Calculations on Ca2Sn2SiP (space group P4mm) with PBEsol yield a density of states within about 0.2 eV of the Fermi energy of 0.399 states/eV per atom, a G_H of 24.12 GPa, a modulus of elasticity (Hill average) of 61.05 GPa, a C11 of 72.92 GPa, a C12 of 43.65 GPa and a C13 of 16.23 GPa. With r2SCAN, we obtain for A15 V3Si (+1% uniaxial strain along [110], other dimensions held) a density of states within about 0.2 eV of the Fermi energy of 1.433 states/eV per atom, an elastic strain energy of 0.915 meV per atom and an axial stress under uniaxial loading (tensile positive) of 2.736 GPa. With SOGGA, we obtain for ordered Ga0.7Al0.3 (100) (space group C2/m) (22.2 Å film) (remark: doubtful) a density of states within about 0.2 eV of the Fermi energy of 0.361 states/eV per atom. With r²SCAN+SOC, we obtain for ZrNbSiC (space group P63mc) a density of states within about 0.2 eV of the Fermi energy of 0.510 states/eV per atom. Calculations on OsPdAs (space group F-43m) with HSE06 yield a density of states within about 0.2 eV of the Fermi energy of 0.323 states/eV per atom, an average electron speed at the Fermi level of 9.358 10⁵ m/s, a G_H of 91.64 GPa, a modulus of elasticity (Hill average) of 242.1 GPa, a C11 of 393.4 GPa and a C12 of 141.2 GPa. Calculations on Nb3Au2 (space group I4/mmm) (+2.4% biaxial strain in the (001) plane) with PBEsol yield a density of states within about 0.2 eV of the Fermi energy of 0.656 states/eV per atom, an elastic strain energy of 17.86 meV per atom and a mean in-plane stress σ_∥ (positive = tensile) of 6.736 GPa. Calculations on Hg2ZnTe3 (space group I4/mmm) with HSE06 yield a density of states within about 0.2 eV of the Fermi energy of 0.373 states/eV per atom. Calculations on MoAs2 (space group Cmc21) (at 12 GPa) with AM05 yield a density of states within about 0.2 eV of the Fermi energy of 0.181 states/eV per atom. Calculations on W2MoSi (space group P42/mmc) with PBEsol yield a density of states within about 0.2 eV of the Fermi energy of 0.449 states/eV per atom, a G_H of 145.6 GPa, a modulus of elasticity (Hill average) of 373.7 GPa, a C11 of 545.0 GPa, a C12 of 153.5 GPa and a C13 of 162.6 GPa. With r²SCAN-L, we obtain for ordered Sn0.375Si0.125Ge0.5 (space group Amm2) (+1% biaxial strain in the (100) plane) a density of states within about 0.2 eV of the Fermi energy of 0.063 states/eV per atom. Calculations on AuAsTe4 (space group C2/m) (+1.5% uniaxial strain along [100]) with WC yield a density of states within about 0.2 eV of the Fermi energy of 0.519 states/eV per atom, an elastic strain energy of 0.652 meV per atom and an axial stress under uniaxial loading (tensile positive) of 0.547 GPa. Calculations on CaYLi2Pb2 (space group P-3m1) (on the lattice of CaYLi2Sn2) with HSE06 yield a density of states within about 0.2 eV of the Fermi energy of 0.373 states/eV per atom. With rev-vdW-DF2, we obtain for WHf2Se3Te3 (space group Cm) (at 4 GPa) a density of states within about 0.2 eV of the Fermi energy of 0.471 states/eV per atom. Calculations on Ir2Zn3 (space group P-3m1) with optB88-vdW (remark: doubtful) yield a density of states within about 0.2 eV of the Fermi energy of 0.592 states/eV per atom. Calculations on TiMo5 (space group P-3m1) with HSE06 yield a density of states within about 0.2 eV of the Fermi energy of 0.467 states/eV per atom. Calculations on fcc Al (+3.38% shear strain between [001] and [110]) with LDA yield a density of states within about 0.2 eV of the Fermi energy of 0.382 states/eV per atom, an average electron speed at the Fermi level of 14.76 10⁵ m/s, an unscreened plasma energy averaged over polarisation directions of 12.51 eV, an orientationally averaged ρλ figure of merit of 5.039 10⁻¹⁶ Ω m², an elastic strain energy of 2.964 meV per atom and a tangential stress of 2.061 GPa. In experiments on unstrained Al (Fm-3m), the plasma energy is 14.8 eV and the product of resistivity and mean free path is 7.6 10⁻¹⁶ Ω m² (single crystal, by Fuchs' model, residual resistivity against thickness).